- H<sub>2</sub>AsPZrO<sub>6</sub> (space group P3): rVV10 volume 12.9 Å³ per atom
- GdErAg<sub>2</sub>S<sub>4</sub> (space group Cmm2): r2SCAN shifted to the HSE06 gap refractive index at long wavelengths 2.59, electronic permittivity 6.71, refractive index at 589 nm 2.80, birefringence at long wavelengths 0.091, birefringence at 589 nm 0.096, onset of direct absorption at 1 per μm 2.79 eV
- C2H5LiS (space group P21/c), electrons: r2SCAN + SOC Seebeck coefficient at 900 K (doping 1e+18 per cm³) -637 μV/K, Seebeck coefficient at 900 K (doping 1e+19 per cm³) -439 μV/K, Seebeck coefficient at 900 K (doping 1e+20 per cm³) -246 μV/K, Seebeck coefficient at 900 K (doping 1e+21 per cm³) -87 μV/K
- Zr<sub>2</sub>MnRu (space group Fm-3m), double counting: fixed, bands: pbesol, kelvin: 600: PBEsol+DMFT at 600 K with a fixed double counting magnetic ions' share of the states at the poorer edge of the gap by DMFT, taken as 0 if there is no gap or a wide band sets it 0.00 %
- Ir2VIn (space group P4/mmm): r²SCAN largest spin moment within a sphere 0.76 μB
- Cu(100)/La<sub>3</sub>TaO<sub>7</sub>(100) stack: r2SCAN+rVV10 shortest distance across 1.90 Å, interface dipole 2.69 eV
- La<sub>2</sub>Mo<sub>2</sub>Si<sub>2</sub>C (space group C2/m): r²SCAN bulk modulus 113 GPa
- cadmium cyanamide (space group R-3m): PET-OMat-S (machine-learned potential) volume 13.7 Å³ per atom; vs experiment: volume 13.10 Å³/atom (diffraction)
- cobalt diarsenide (space group P2<sub>1</sub>/c), uniaxially strained by -1% along [010]: r²SCAN lattice constant a 5.896 Å, lattice constant b 5.788 Å, lattice constant c 5.948 Å, density 7.590 g/cm³, mean distance to the nearest neighbour 2.319 Å, shortest distance from Co to its first shell of neighbours 2.298 Å; vs experiment: CoAs2 (P21/c): a = 5.911, b = 5.868, c = 5.959 Å (powder, on the paper's own axes); unstrained CoAs2 (monoclinic, P21/c): density 7.479 g/cm³ (300 K)
- Hf<sub>2</sub>Cr<sub>3</sub>Fe (space group C2/m): r²SCAN electrons per atom (filled shells, Hf 5d) 3.1, band centre from the Fermi level (filled shells, Hf 5d) -1.84 eV, electrons per atom (filled shells, Cr 3d) 5.1, band centre from the Fermi level (filled shells, Cr 3d) -1.80 eV, electrons per atom (filled shells, Fe 3d) 6.7, band centre from the Fermi level (filled shells, Fe 3d) -2.28 eV
- YPd<sub>14</sub>Sb (space group P4/mmm), 121Sb Mössbauer resonance: r²SCAN isomer shift against InSb (Sb) 1.73 mm/s, quadrupole coupling (Sb) 1.27 mm/s, field gradient Vzz (Sb) -2.91 ×10²¹ V/m², field gradient's asymmetry (Sb) 0.00
- AgAlSeS (space group Cc), fluorine dopant on a selenium site, in the growth limit that most favours this defect: r2SCAN with HSE06 band edges formation energy with Fermi level in mid gap 1.68 eV